{"formula": "SiTe", "sg": "Cmc21, no. 36", "xc": "HSE06+D3", "volume [Å³ per atom]": 26.4}
{"formula": "BaSr2Cd", "sg": "I4/mmm, no. 139", "xc": "GGA-PBEsol", "volume [Å³ per atom]": 43.6}
{"formula": "Sc4Sb3S", "sg": "Cmmm, no. 65", "xc": "r²SCAN", "volume [Å³ per atom]": 23.5}
{"formula": "Heusler Co2TiAl", "sg": "Fm-3m", "xc": "vdW-DF3-opt2", "volume [Å³ per atom]": 12.1}
{"formula": "double perovskite Ba2YbRuO6", "xc": "r²SCAN", "volume [Å³ per atom]": 14.3}
{"formula": "TaIrSi", "sg": "P21/m, no. 11", "experiment": "TaIrSi (Pnma): volume = 14.64 Å³/atom (diffraction)", "xc": "r²SCAN", "volume [Å³ per atom]": 14.7}
{"formula": "Zn2Hg2SSe2Te", "sg": "Amm2, no. 38", "xc": "GGA-PBEsol", "volume [Å³ per atom]": 26.0}
{"formula": "BaHfP2", "sg": "I-42d", "xc": "HSEsol", "volume [Å³ per atom]": 29.0}
{"formula": "C4H12F4O2S2Ge2", "sg": "P-1, no. 2", "case": "under 4.5 GPa", "xc": "r2SCAN+rVV10", "volume [Å³ per atom]": 8.9}
{"formula": "YbMnIrGe2", "sg": "I-4m2, no. 119", "xc": "r²SCAN", "volume [Å³ per atom]": 17.5}
{"formula": "C14H12N2S4", "sg": "P-1, no. 2", "case": "under 2 GPa", "xc": "rVV10", "volume [Å³ per atom]": 10.1}
{"formula": "HfVSe2Te2", "sg": "P3m1, no. 156", "xc": "rev-vdW-DF2", "volume [Å³ per atom]": 24.8}
{"formula": "Ra2SrCaBr8", "sg": "C2/m, no. 12", "case": "+1% [010] uniaxial strain", "xc": "HISS", "volume [Å³ per atom]": 36.3}
{"formula": "Na5EuTaP4", "sg": "Cc, no. 9", "xc": "r²SCAN", "volume [Å³ per atom]": 24.5}
{"formula": "YCo2B2", "sg": "I4/mmm, no. 139", "experiment": "volume = 11.84 Å³/atom (diffraction)", "xc": "r²SCAN", "volume [Å³ per atom]": 11.8}
{"formula": "Sr3MgH8", "sg": "P63mc", "xc": "r²SCAN", "volume [Å³ per atom]": 12.8}
{"formula": "ScHfZnSn", "sg": "P4mm, no. 99", "xc": "PET-OMat-S (machine-learned potential)", "volume [Å³ per atom]": 20.3}
{"formula": "La2NiTiO6", "sg": "R-3, no. 148", "xc": "HSE", "remark": "not the ground state", "volume [Å³ per atom]": 12.0}
{"formula": "Ti6RhNi5", "sg": "C2/m", "xc": "MACE-MPA-0 (machine-learned potential)", "volume [Å³ per atom]": 13.8}
{"formula": "Mg3Zn2S3Se2", "sg": "R3m, no. 160", "case": "-0.75% [1-100] uniaxial strain", "xc": "r²SCAN", "volume [Å³ per atom]": 22.7}
{"formula": "AsTe3", "sg": "Cmmm", "xc": "r2SCAN+rVV10", "volume [Å³ per atom]": 28.5}
{"formula": "TiAu2", "sg": "P6/mmm", "experiment": "TiAu2 (I4/mmm): volume = 16.74 Å³/atom (diffraction)", "xc": "PET-OMat-S (machine-learned potential)", "volume [Å³ per atom]": 17.3}
{"formula": "B4P2AsSb", "sg": "Amm2, no. 38", "xc": "GFN1-xTB (tight binding)", "volume [Å³ per atom]": 13.4}
{"formula": "NdRhSn", "sg": "P-62m, no. 189", "xc": "r²SCAN", "volume [Å³ per atom]": 22.2}